At the r2SCAN and r2SCAN+rVV10 level, HgGa2Se2 (R-3m) shows a wavenumber of the highest-lying longitudinal polar phonon of 246 1/cm.
According to DFT (r2SCAN), Ge1 Pt5 Y1 (No. 123) has an interband ε$_2$ averaged over 800–2500 nm of 18.
According to DFT (r2SCAN), Ti4MoBi (C2/m) has an average Bader volume of Ti of 13.9 Å3, an average Bader volume of Mo of 23.4 Å3 and an average Bader volume of Bi of 27.6 Å3.
At the SevenNet-0 (machine-learned potential) level, Al3 Nb2 Ta1 Ti3 W3 (No. 44) shows a bulk modulus B of 155 GPa.
According to r2SCAN+rVV10, As1 Er1 Se1 (No. 62) (remark: 4f moments left out) has a magnetization M of 0.0 Bohr magnetons per atom.
At the r2SCAN + spin-orbit coupling level, Na3Cr3SnSe8 (R-3m) shows a MCA constant of -0.096 MJ/m³, a MCA energy of -0.067 meV per magnetic atom and a spin magnetisation of 0.31 T.
At the r2SCAN+U shifted to the HSE06 gap level, Hf1 Mn2 O8 W1 (No. 65) shows a calculated optical absorption onset relative to E$_g$ of 0.30 eV, a photon energy hν at the 10 per micron onset of direct absorption of 4.11 eV, an optical absorption coefficient for vertical transitions at a wavelength of 589 nm of 0.00 per μm and a η$_{max}$ of an ideal 0.5 μm thick solar cell (direct transitions only) of 4.1 %.
According to r2SCAN+rVV10, a disordered solid solution of AgIn(Te$_{1-x}$S$_x$)$_2$ (x = 0.625) (No. 122) has a ΔE$_{mix}$ of 21.2 meV/atom, an Ω (regular solution model) of 0.181 eV per shared site, a calculated density of 5.46 g/cc and an excess volume relative to Vegard's law of -0.7 %.
According to r2SCAN+U+rVV10, MoBrCl3 (P-1) has a maximum local spin magnetic moment μ$_{spin}$ within a sphere of 1.44 Bohr magnetons.
At the DFT (r2SCAN) level, Ca2 Cu2 Ga1 (No. 71) shows an average energy of a set of vacancies of 1.20 eV.
At the r2SCAN+rVV10 level, the (130) surface of In2Te3 (Imm2) (ending in In over Te) shows a calculated surface electronic gap of 0.56 eV.
According to r2SCAN and HSE06, cobalt hydrogencyanamide (CoC$_2$N$_4$H$_2$) (No. 58) has a vibrational frequency with the highest IR intensity of 2247 1/cm, an integrated molar absorption coefficient of the strongest IR band of 1399 km/mol, a ΣI_IR of 4504 km/mol and a wavenumber of the highest-lying longitudinal polar phonon of 3459 1/cm.
According to r2SCAN + spin-orbit coupling, CB electrons in Cu1 Na1 S3 Zr1 (No. 63) (remark: The undoped crystal's own electrons and holes change the coefficient by 10 μV/K or more up to 10¹⁸ per cm³ at 600 K and up to 10¹⁹ at 900 K, and the second set's often at heavier doping and lower temperature too. Those values hang on the gap, and on giving electrons and holes the same relaxation time. r2SCAN usually makes a gap too narrow. HSE06 gives these bands a gap of 1.40 eV) has a thermoelectric power (TEP) at 600 K with doping of 1e+18 per cubic centimetre of -678 uV/K, a thermoelectric power (TEP) at 600 K with doping of 1e+19 per cubic centimetre of -496 uV/K, a thermoelectric power (TEP) at 600 K with doping of 1e+20 per cubic centimetre of -300 uV/K and a thermoelectric power (TEP) at 600 K with doping of 1e+21 per cubic centimetre of -111 uV/K.
At the r2SCAN with HSE06 band edges level, K on Ba's site in Ba2SrSeO6 (Fm-3m) (remark: further charges may be stable) shows a free-to-bound emission linewidth at room temperature (electron capture in charge state 0) of 0.70 eV.
At the r2SCAN+D3(BJ) level, TiNbSe4 (P2/m) (+1% biaxial strain in the (001) plane) shows a lowest optical phonon frequency at Γ (imaginary shown as negative) of 101.6 1/cm.
At the r2SCAN+rVV10 level, Sr5Mg2Sb5F (Cmcm) shows a formation enthalpy of -1.5 eV per atom.
According to DFT (r2SCAN), As1 Ga5 P4 (No. 160) has a lowest optical phonon frequency at Γ (imaginary shown as negative) of 54.51 1/cm, a lattice thermal conductivity (κ$_{xx}$ + κ$_{yy}$ + κ$_{zz}$)/3 at room temperature of 45.79 W m-1 K-1, a 300 K lattice thermal conductivity (LTC) transverse to the c axis of 51.40 W m-1 K-1 and an average lattice thermal conductivity of the isotopically pure crystal at room temperature of 47.92 W m-1 K-1.
At the DFT (r2SCAN) level, Ag3 Au1 Zn1 (No. 12) shows a G of 28.8 GPa, an E of 79.4 GPa, a transverse contraction ratio of 0.38, a calculated density of 11.7 g/cc, a bulk modulus B of 111 GPa and a universal elastic anisotropy (A$_U$) of 1.7.
According to PET-OMat-S (machine-learned potential), wurtzite boron arsenide (No. 186) (+0.5% biaxial strain in the (10-10) plane) has a lattice thermal conductivity (κ$_{xx}$ + κ$_{yy}$ + κ$_{zz}$)/3 at room temperature of 820.6 W m-1 K-1, a 300 K lattice thermal conductivity (LTC) transverse to the c axis of 885.4 W m-1 K-1, a lattice contribution to the c-axis thermal conductivity at room temperature of 691.0 W m-1 K-1 and an average lattice thermal conductivity of the isotopically pure crystal at room temperature of 921.8 W m-1 K-1. As measured, unstrained BAs (F-43m) has a thermal conductivity of 1500 W/(m K) (295 K, nanosecond TDTR). As measured, unstrained BAs (zincblende, F-43m) has a thermal conductivity of 1260 W/(m K) (single crystal, 298 K, isotopically pure 10B, highest of many spots, time-domain thermoreflectance) and a thermal conductivity of 1160 W/(m K) (single crystal, 298 K, natural boron, highest of many spots, time-domain thermoreflectance).
According to optB88-vdW, the delta-Pd$_2$Al$_3$(11$\bar{2}$0) surface (4.2 Å film) has a D(E) averaged from about 0.2 eV below to about 0.2 eV above E$_F$ of 0.611 states/eV per atom.
According to r2SCAN+rVV10, cubic YPd$_3$(100)/orthorhombic BaH$_2$(100) (remark: this method failed a lab check: work of separation) has an interface separation energy of 1.99 J/m².
At the DFT (r2SCAN) level, calcium selenite (CaSeO$_3$) (No. 14) (at 300 K) shows a κ$_{lat}$ of 2.9 W m-1 K-1, a lattice thermal conductivity without isotope scattering of 2.9 W m-1 K-1, a lattice thermal conductivity κ$_L$ for 100 nm grains of 2.3 W m-1 K-1, a lattice heat diffusivity of 1.3 mm²/s, an isochoric volumetric heat capacity of 2.28 MJ/(m³ K) and a heat-capacity-weighted anharmonic phonon linewidth as a percentage of frequency of 2.6.
According to DFT (r2SCAN), Ti2ZnO (Cmcm) has a maximum ρλ over the transport axes of 85.5 ×10⁻¹⁶ Ω m².
At the r2SCAN+rVV10 level, cubic SnTe(100)/β-SiB$_3$(100) shows an interface separation energy of 2.45 J/m², a shortest nearest-neighbour distance across the interface of 2.25 Å and an interface dipole potential of -0.96 eV.